First-principles data

[DFT-r2SCAN] AuCu (P-6m2): V/N = 15 Å³/atom [expt.: AuCu (P4/mmm): volume = 14.39 Å³/atom (diffraction)]
[r2SCAN+SOC] RhSnSbO₆ (P4₂nm, No. 102) (remark: The undoped crystal's own electrons and holes change the coefficient by 10 μV/K or more up to 10¹⁸ per cm³ at 900 K, and the second set's often at heavier doping and lower temperature too. Those values hang on the gap, and on giving electrons and holes the same relaxation time. r2SCAN usually makes a gap too narrow. HSE06 gives these bands a gap of 2.65 eV; The holes are so heavy that they may hop rather than move in bands, which the calculation assumes): thermopower S (undoped, a direction, 900 K) = -722 uV/K, thermoelectric power of the undoped crystal parallel to the c axis at 900 K = -720 uV/K
[DFT-r2SCAN] Mg₁₂Au₂Ga₅ (C2/m, No. 12): mean atoms-in-molecules (AIM) basin volume for Mg = 8.4 Å³, mean atoms-in-molecules (AIM) basin volume for Au = 48.0 Å³, mean atoms-in-molecules (AIM) basin volume for Ga = 36.0 Å³
[r2SCAN+SOC] CrO₃ (Ama2, No. 40), free holes: absolute Seebeck coefficient S(T = 900 K) at doping level N = 1e+18 cm⁻³ = 840 uV/K, absolute Seebeck coefficient S(T = 900 K) at doping level N = 1e+19 cm⁻³ = 642 uV/K, absolute Seebeck coefficient S(T = 900 K) at doping level N = 1e+20 cm⁻³ = 444 uV/K, absolute Seebeck coefficient S(T = 900 K) at doping level N = 1e+21 cm⁻³ = 246 uV/K
[r2SCAN and r2SCAN+rVV10] BiSe₂ (C2/m, No. 12): optical dielectric constant = 15.8, ionic dielectric constant = 37.9, index of refraction = 3.97, n_max − n_min = 0.557, below-gap reflectance = 0.358, electronic part of the polarisability (αel) = 17.0 Å³ per formula unit
[r2SCAN+U] BaV₄O₉ (P2/c, No. 13), neutral point defect v_O, at (0.11, 0.36, 0.65), Wyckoff 4g, in the O-rich regime: total moment difference (final − initial) = 2 μB
[r2SCAN+U and HSE06] SrVMoO₆ (P1, No. 1) (remark: signs depend on the cell's orientation): piezoelectric stress coefficient e21 = 0.15 C m⁻², piezoelectric stress coefficient e22 = 0.15 C m⁻², piezoelectric stress coefficient e23 = -0.23 C m⁻², piezoelectric stress coefficient e24 = 0.35 C m⁻², piezoelectric stress coefficient e25 = 0.30 C m⁻², piezoelectric stress coefficient e26 = -0.21 C m⁻²
[r2SCAN+SOC] Cd₃ZnSe₄ (P4̄3m, No. 215), mobile electrons: absolute Seebeck coefficient S(T = 300 K) at doping level N = 1e+18 cm⁻³ = -211 uV/K, absolute Seebeck coefficient S(T = 300 K) at doping level N = 1e+19 cm⁻³ = -71 uV/K
[r2SCAN+rVV10] MgAs2Te4 (R-3m): vibrational Helmholtz free energy at 50 K = 20 meV/atom, vibrational Helmholtz free energy at 100 K = 13 meV/atom, vibrational Helmholtz free energy at 200 K = -15 meV/atom, vibrational Helmholtz free energy at 298 K = -54 meV/atom, vibrational Helmholtz free energy at 600 K = -219 meV/atom, vibrational Helmholtz free energy at 1000 K = -498 meV/atom
[DFT-r2SCAN] roterbärite (BiCuPdSe₃): C11 = 48.8 GPa, C12 = 35.2 GPa, C13 = 42.8 GPa, C22 = 76.6 GPa, C23 = 39.0 GPa, C33 = 80.6 GPa
[DFT-r2SCAN] Ba₂Sn₂Ge (C2/m, No. 12): compression modulus = 30 GPa
[HSE06+SOC] SrGa₄O₇ (C2/c, No. 15), free holes: absolute Seebeck coefficient S(T = 300 K) at doping level N = 1e+18 cm⁻³ = 691 uV/K, absolute Seebeck coefficient S(T = 300 K) at doping level N = 1e+19 cm⁻³ = 492 uV/K, absolute Seebeck coefficient S(T = 300 K) at doping level N = 1e+20 cm⁻³ = 293 uV/K, absolute Seebeck coefficient S(T = 300 K) at doping level N = 1e+21 cm⁻³ = 83 uV/K
[DFT-r2SCAN] Y₃Zr₄ (P6₃/m, No. 176): reflectance at 450 nm = 59 %, reflectance at 550 nm = 60 %, reflectance at 633 nm = 57 %, reflectance at 650 nm = 57 %
[r2SCAN+rVV10 with HSE06 band edges] bilayer with ZrSeS on top of PdSe₂ (remark: this method failed a lab check: barrier for holes): valence-band offset (PdSe₂ minus ZrSeS) = 0.204 eV
[DFT-r2SCAN] chalcopyrite CuAlS₂, point defect Fe_Cu, 1 in every 8 substituted: substitution energy E_sub = 0.9 eV
[r2SCAN+D3(BJ)] Ba₂SrB₂O₆ (R3̄m, No. 166): theoretical largest spacing between adjacent energy levels near the Fermi level = 4.240 eV, theoretical energy separation between the highest filled and lowest empty states = 4.240 eV
[DFT-r2SCAN] Y₅CoZn₄ (P4/mmm, No. 123): total magnetic moment per atom = 0.0 Bohr magnetons per atom
[r2SCAN+rVV10] BaLa₂Se₄ (I4̄2d, No. 122): energy above the convex hull = 0.0 meV/atom, cohesion energy = 5.45 eV/atom, crystal density = 6.13 g/cc
[DFT-r2SCAN] VCo3Al2 (P4/mmm), on the lattice of ZrCo3Al2: minimum optical phonon frequency ω_min at the Γ point (imaginary modes negative) = 133.6 cm^-1
[DFT-r2SCAN] NaMg(SO4)F·2H2O (P21/m): constant-volume specific heat (Cv, 298 K) = 1.03 J/g·K
[DFT-r2SCAN] ScCu₅Ga₇ (Imm2, No. 44): bare conduction-electron plasma energy Ep = 4.96 eV, lowest bare plasma energy over all polarisations = 4.74 eV, lowest volume plasmon energy Ep = 14.99 eV, −ε1/ε2 at 633 nm = 0.15, fraction of incident sunlight absorbed by an opaque specimen = 33 %, VLT (10 nm film) = 12 %
[HSE06+SOC] BaSrTiS₄ (P2₁/m, No. 11), free holes: (S²σ/τ)_max at T = 300 K = 15 ×10¹⁰ W/(m K² s), (S²σ/τ)_max at T = 600 K = 27 ×10¹⁰ W/(m K² s), (S²σ/τ)_max at T = 900 K = 34 ×10¹⁰ W/(m K² s)
[PBE+D3] SrCu₂O₂ (I4₁/amd, No. 141): lattice parameter a = 5.432 Å, c = 9.822 Å [expt.: a = 5.48 Å (single crystal, X-ray diffraction)]
[DFT-r2SCAN] La₃Cu₄Ga₄ (Immm, No. 71): intraband plasma frequency = 3.70 eV, root-mean-square Fermi velocity = 3.74 ×10⁵ m/s, ρλ = 14.4 ×10⁻¹⁶ Ω m², lowest Drude plasma frequency = 2.77 eV, maximum plasma frequency = 4.25 eV, ρλ along the most favorable axis = 10.3 ×10⁻¹⁶ Ω m²
[DFT-HSE06] AuNCO (Cmcm, No. 63): theoretical bandgap = 2.2 eV
[DFT-r2SCAN] Sc₄HfCo₅ (P4/mmm, No. 123): product of resistivity and electron mean free path along the least favourable axis = 19.9 ×10⁻¹⁶ Ω m², transport spin polarization Pt = 52 %
[r2SCAN with HSE06 band edges] BaAgScS3 (Pnma), K on Ba's site: acceptor level (-/0) above Ev = 0.04 eV, acceptor level (-/0) below Ec = 1.85 eV
[DFT-HSE06] Fe2Pt (Cmmm), on the lattice of Fe2Co: theoretical bandgap = 0.0 eV
[DFT-r2SCAN] BaScInWO₆ (F4̄3m, No. 216): crystal density = 7.10 g/cc, energy above the convex hull of competing phases = 133 meV/atom, cohesion energy = 6.06 eV/atom
[DFT-r2SCAN] Mg₈RuZn₂ (C2/m, No. 12): Ru-4d N(EF) per eV per Ru atom = 1.12, Zn-3d N(EF) per eV per Zn atom = 0.004
[DFT-r2SCAN] Y₄Mg₃Ag (P4/mmm, No. 123): g(EF) = 0.81 per eV per atom
[DFT-r2SCAN] La₂ScRh₄P₃ (P4̄m2, No. 115): shear modulus μ = 51.4 GPa, Young's modulus = 138 GPa, Poisson ratio (ν) = 0.34, crystal density = 7.77 g/cc, modulus of hydrostatic compression = 144 GPa, elastic anisotropy (universal index) = 0.49